Simulation summary

Within r2SCAN+rVV10, V3Sb(110) covered by Ni3C(01-12) is found to have a work of separation W_sep of 5.50 J/m2, a minimum atom–atom distance between film and substrate of 2.14 Å and a Φ(film) − Φ(substrate) of 0.789 eV. Fe2Co4Zn2C [I4/mmm] was studied in DFT (r2SCAN), where its saturation magnetization equals 1.19 T and its P(EF) equals 6 %. BaSrCu3AmO7 [Pmm2] was studied in DFT (r2SCAN), where its mean atomic volume equals 13.1 Å³/atom. Within DFT (r2SCAN), Hg-1223 [P4/mmm] (temperature: 600 K) is found to have a κL along a in a single 100 nm grain of 2.3 W/m·K, a lattice thermal conductivity along the b axis within a single 100 nm grain of 2.3 W/m·K and a lattice thermal conductivity along the c axis within a single 100 nm grain of 0.85 W/m·K. NiNb3S6 [P6322] was studied in DFT (r2SCAN), where its largest atom-resolved magnetic moment equals 1.22 μB, its saturation magnetization equals 0.00 T, its absolute spin polarisation at the Fermi level equals 0.00 % and its energy change from FM to the most stable non-FM ordering equals -10 meV per magnetic atom. an AlSb(110)/Gd2Sn2O7(110) heterostructure was studied in r2SCAN+rVV10 with HSE06 band edges (remark: 4f levels left out), where its VBO (film − the substrate) equals 3.05 eV and its CBO (film − the substrate) equals 0.05 eV. rock salt barium oxide was studied in r2SCAN+rVV10, where its VB1–VB2 splitting equals 0.17 eV. Within DFT (r2SCAN), Cl in an interstitial site at the interface between PtSi(110) and the Si0.5Ge0.5(111) substrate (1.25×10¹⁴ atoms/cm²) (remark: a lone dopant may differ; an idealized interface; this method failed its lab check) is found to have an interstitial site energy in the bulk-like region of Si0.5Ge0.5, referenced to the main interfacial site of 2.64 eV, an energy change on moving from the main interface site to an interstitial site in the interface of 0.00 eV and an interstitial site energy in the bulk-like region of PtSi, referenced to the main interfacial site of 4.86 eV. Mg2NiO3 [C2/m] was studied in hybrid DFT (HSE06), where its high-frequency dielectric constant equals 3.51, its optical index n equals 1.87, its birefringence δ equals 0.010, its sub-bandgap reflectance equals 0.092 and its αe equals 6.02 Å³ per formula unit. Within DFT (r2SCAN), the Ta 4f level in Ti7TaN8 [Fm-3m] (reference: tantalum, in space group 229) is found to have a Fermi-level-referenced binding energy (BE) of 23.80 eV, a core-electron binding energy shift (ΔCEBE) of 2.20 eV, an initial-state contribution to the binding energy shift of 2.13 eV and a final-state contribution to the CLS of 0.07 eV. Pb2ScBiO6 [R-3] (-0.75% uniaxial strain along [0001]) was studied in DFT (r2SCAN) (remark: doubtful), where its harmonic mean of the directional hole effective masses equals 1.445 m_0. eta-Mo3Fe3N [Fd-3m] was studied in DFT (r2SCAN), where its electric field gradient (EFG) Vzz at molybdenum nuclei equals 3.33 ×10²¹ V/m², its asymmetry parameter η of the Mo EFG tensor equals 0.71, its size of the Mo NMR quadrupolar coupling CQ equals 1.77 MHz, its highest zero-field quadrupole resonance frequency of the Mo nuclei equals 0.491 MHz, its electric field gradient (EFG) Vzz at nitrogen nuclei equals 0.14 ×10²¹ V/m² and its asymmetry parameter η of the N EFG tensor equals 0.00. the TiSe(10-10)/Si(111) interface was studied in r2SCAN+rVV10 with HSE06 band edges (remark: this method failed a lab check: a barrier's change between two metals on one substrate), where its n-type Schottky barrier height equals 0.62 eV and its p-type Schottky barrier height equals 0.50 eV. Within DFT (r2SCAN), ScAu2Al2 [I4/mmm] is found to have a worst-axis resistivity scaling figure of merit ρ0 × λ of 14.5 ×10⁻¹⁶ Ω m². A substitutional In impurity at the Zn site in cubic zinc peroxide (1 out of 16) was studied in hybrid DFT (HSE06), where its calculated maximum gap around the Fermi energy equals 2.740 eV, its calculated occupied-unoccupied gap equals 2.740 eV, its net spin magnetization integrated over the cell equals 1 μB and its highest spin magnetic moment among all atomic sites equals 0.475 μB. As measured, ZnO2 (Pa-3) has a band gap of 4.6 eV (nanostructure, optical absorption). AlSiO3(OH) [P21/c] was studied in DFT (r2SCAN), where its mh* (13° from a) equals 1.5 m_0, its hole effective mass along the b axis equals 2.7 m_0 and its hole eff. mass (13° from ab-plane normal) equals 6.7 m_0. orthorhombic silver chromate was studied in RPBE (remark: it relaxed far from the starting structure), where its mean atomic volume equals 21.2 Å³/atom. As measured, it has a volume of 13.99 Å³/atom (diffraction). Within PET-MAD-S 1.6 (machine-learned potential), n = 3 Ruddlesden–Popper Sr4Ti3O10 is found to have a mean atomic volume of 12.6 Å³/atom. A substitutional Mg impurity at the Y site in yttrium carbodiimide [C2/m] was studied in r2SCAN with HSE06 band edges (remark: further charges may be stable), where its luminescence band width at room temperature for capture of an electron by the defect with charge 0 equals 0.50 eV. Within DFT (r2SCAN), Sr2CuO2Cl [R-3m] is found to have a net magnetization of 0.00 Bohr magnetons per atom. A substitutional O impurity at the Sb site in SrLaSbTe [R3m] (optimal growth conditions for forming the defect) was studied in r2SCAN+rVV10 with HSE06 band edges, where its defect formation energy at mid-gap equals 0.77 eV. Within DFT (r2SCAN), a substitutional Si impurity at the Al site in Co2Cu2Al [R-3m] (1 out of 7) (remark: doubtful: a missing or small moment may come from starting with too little spin, or none) is found to have a lattice constant a of 2.556 Å, a unit-cell parameter c of 29.71 Å, an avg. dopant–NN distance (12 neighbors) of 2.457 Å and a per-atom volume change ΔV/V0 of -0.520 %. Within DFT (r2SCAN), Sr2Mg12Sn7 [I4/mmm] is found to have a net magnetization of 0.00 Bohr magnetons per atom. melt-quenched amorphous Al-Hf-O-N (cation ratio Al:Hf = 73:27, N/(N+O) = 0.47) was studied in r2SCAN+rVV10 (remark: a learned potential made the glass), where its Cahill-Pohl minimum thermal conductivity at room temperature equals 1.2 W/m·K, its Cahill–Pohl κ_min(T → ∞) equals 1.5 W/m·K, its longitudinal acoustic velocity equals 6.41 km/s and its transverse sound speed cT equals 3.50 km/s.